Simulation summary

compound & symmetry & case & functional & result & experiment \\
\hline
zinc-blende CdS & F-43m & - & PBEsol & Poisson's ratio (Hill average) 0.372; longitudinal speed of sound in a polycrystal 4.195 km/s; transverse speed of sound in a polycrystal 1.896 km/s; elastic Debye temperature 218.3 K & CdS (hexagonal, P63mc): Poisson's ratio 0.38 (polycrystal, 293 K); CdS (hexagonal, class 6mm, P63mc): transverse speed of sound 1800 m/s (piezoelectrically stiffened shear mode v4D); CdS (hexagonal, point group 6mm, P63mc): longitudinal speed of sound 4500 m/s, or 4.5 km/s (single crystal, extensional mode); CdS (wurtzite, P63mc): Debye temperature 219 K (0 K) \\
NaCl-type strontium sulphide & - & +4.5% shear, axes [001] and [110] & PBEsol & Poisson's ratio (Hill average) 0.234; longitudinal speed of sound in a polycrystal 5.151 km/s; transverse speed of sound in a polycrystal 3.036 km/s; elastic Debye temperature 335.7 K & - \\
B2 KCl & Pm-3m & - & PBEsol & Poisson's ratio (Hill average) 0.274; longitudinal speed of sound in a polycrystal 3.996 km/s; transverse speed of sound in a polycrystal 2.230 km/s; elastic Debye temperature 249.0 K & KCl (Fm-3m): Poisson's ratio 0.277 (isotropic average of measured elastic constants), longitudinal speed of sound 4.09 km/s; KCl (rock salt, Fm-3m): transverse speed of sound 2.196 km/s (single crystal, 298 K, Hill average of single-crystal elastic constants, ultrasonic pulse); KCl (sylvite, Fm-3m): Debye temperature 230 K \\
cubic boron phosphide & - & - & PET-OMAD-S (machine-learned potential) & Poisson's ratio (Hill average) 0.173; longitudinal speed of sound in a polycrystal 10.60 km/s; transverse speed of sound in a polycrystal 6.666 km/s; elastic Debye temperature 966.9 K & Poisson's ratio 0.19, Debye temperature 985 K \\
zinc-blende InP & F-43m & - & r2SCAN & Poisson's ratio (Hill average) 0.284; Vickers hardness (empirical estimate) 5.221 GPa; longitudinal speed of sound in a polycrystal 4.937 km/s; transverse speed of sound in a polycrystal 2.710 km/s; elastic Debye temperature 304.7 K & Poisson's ratio 0.369 (zincblende, 300 K, stress and strain within {111} plane; derived from measured elastic constants, ultrasonic wave velocity), nanoindentation hardness 6.41 GPa, longitudinal speed of sound 5.13 km/s, transverse speed of sound 3.1 km/s, Debye temperature 420 K (cubic, 300 K) \\
zinc-blende aluminium phosphide & - & uniaxial strain ∥ [001]: +0.8% & PBEsol & Poisson's ratio (Hill average) 0.273; longitudinal speed of sound in a polycrystal 7.918 km/s; transverse speed of sound in a polycrystal 4.424 km/s; elastic Debye temperature 535.9 K & unstrained AlP (F-43m): Debye temperature 687 K (300 K) \\
cubic Laves phase Ir₂Sr & - & - & PBEsol & Poisson's ratio (Hill average) 0.343; longitudinal speed of sound in a polycrystal 4.171 km/s; transverse speed of sound in a polycrystal 2.038 km/s; elastic Debye temperature 257.3 K & Debye temperature 214 K (cubic Laves phase C15 (MgCu2 type), ceramic, calorimetric, specific heat) \\
rock-salt hafnium monocarbide & No. 225 & - & PBEsol & Poisson's ratio (Hill average) 0.200; longitudinal speed of sound in a polycrystal 6.278 km/s; transverse speed of sound in a polycrystal 3.844 km/s; elastic Debye temperature 548.6 K & Poisson's ratio 0.17 (298 K), Debye temperature 553 K (from elastic constants, per gram-atom basis, average or preferred value) \\
Mo₃W & No. 10 & - & PBEsol & Poisson's ratio (Hill average) 0.299; longitudinal speed of sound in a polycrystal 6.093 km/s; transverse speed of sound in a polycrystal 3.262 km/s; elastic Debye temperature 435.7 K & - \\